Computed values

Crystal, Space group, expt., Theory, Result
X2-YSO, -, optical gap = 6.69 eV (8 K), HSE06, calculated lowest direct bandgap 6.51 eV
monoclinic Tl2PdI2Cl4, "C2/m, monoclinic", -, HSE06, calculated lowest direct bandgap 1.18 eV; calculated electronic band gap E_g with SOC included 1.09 eV; calculated minimum direct band gap with spin-orbit coupling 1.15 eV
orthorhombic Tl3RuO7, "Pbam, orthorhombic", -, HSE06, calculated lowest direct bandgap 0.21 eV
orthorhombic SrLaAl3O7, "Cmm2, orthorhombic", -, HSE06, calculated lowest direct bandgap 6.27 eV; calculated electronic band gap E_g with SOC included 6.09 eV
CrPHS, R3m, -, r²SCAN+rVV10, calculated lowest direct bandgap 0.82 eV
monoclinic Rb2WBr4F2, "C2/m, monoclinic", -, HSE06, calculated lowest direct bandgap 1.77 eV
monoclinic Sn4(C2O4)(PO4)2, "P21/c, monoclinic", -, r²SCAN, calculated lowest direct bandgap 2.43 eV; calculated electronic band gap E_g with SOC included 2.43 eV
tetragonal VO(PO4) (vanadyl phosphate), "P4/nmm, tetragonal", -, HSE06, calculated lowest direct bandgap 3.29 eV; calculated electronic band gap E_g with SOC included 2.98 eV